Simulation summary

Ag4WO5 [I4/m] was studied in r²SCAN, where its a-axis length equals 8.507 Å, its c-axis length equals 3.819 Å, its ρ equals 8.355 g cm⁻³, its nearest-neighbor distance averaged over all atoms equals 2.074 Å, its shortest center-to-vertex distance in the O coordination polyhedron equals 1.910 Å and its maximum first-shell bond length around oxygen equals 1.930 Å.

Er2CdS4 [Fd-3m] was studied in rev-vdW-DF2, where its a-axis length equals 11.135 Å. When Er2CdS4 (Fd-3m) is measured, a = 11.1 Å (spinel).

Within r²SCAN, CaZn3In [I4mm] ((100) biaxial strain, ε = +1%) is found to have an a-axis length of 4.285 Å, a c-axis length of 11.37 Å, a ρ of 5.587 g cm⁻³, a nearest-neighbor distance averaged over all atoms of 2.694 Å, a shortest center-to-vertex distance in the Zn coordination polyhedron of 2.524 Å and a maximum first-shell bond length around zinc of 3.061 Å.

MnBiNO [P4/nmm] (under 12 GPa pressure) was studied in r²SCAN, where its a-axis length equals 3.795 Å, its c-axis length equals 7.457 Å, its ρ equals 9.090 g cm⁻³, its nearest-neighbor distance averaged over all atoms equals 2.116 Å and its ⟨dNN⟩ (Mn site, 4-fold coordination) equals 1.945 Å.

Substitutional silicon on the germanium site in thortveitite-type In2Ge2O7 (25% Si doping) was studied in HSE06, where its a-axis length equals 6.656 Å, its unit cell dimension b equals 8.797 Å, its c-axis length equals 4.888 Å, its doped-site bond distance d_avg, averaged over the 4 nearest neighbours equals 1.637 Å and its lattice volume change on a per-atom basis equals -2.098 %.

Within r²SCAN, LaCuOS [P4/nmm] is found to have an a-axis length of 3.980 Å and a c-axis length of 8.536 Å. Experiment gives LaCuOS (P4/nmm) a = 3.996, c = 8.517 Å (powder, X-ray diffraction).

RuSe2 [Pa-3] was studied in r2SCAN-L, where its a-axis length equals 6.008 Å. Experimentally, it has a = 5.934 Å (powder, 298.15 K, X-ray diffraction).

Within GGA-PBEsol, B19 TiAu martensite is found to have an a-axis length of 4.602 Å, a unit cell dimension b of 2.865 Å, a c-axis length of 4.925 Å, a ρ of 12.52 g cm⁻³, a nearest-neighbor distance averaged over all atoms of 2.793 Å and a mean nearest-neighbour (NN) distance of titanium for a coordination number of 12 of 2.847 Å. When TiAu (Pmma) is measured, a = 4.622, b = 2.914, c = 4.897 Å (orthorhombic Pmma, 5 K, neutron powder diffraction, on the paper's own axes).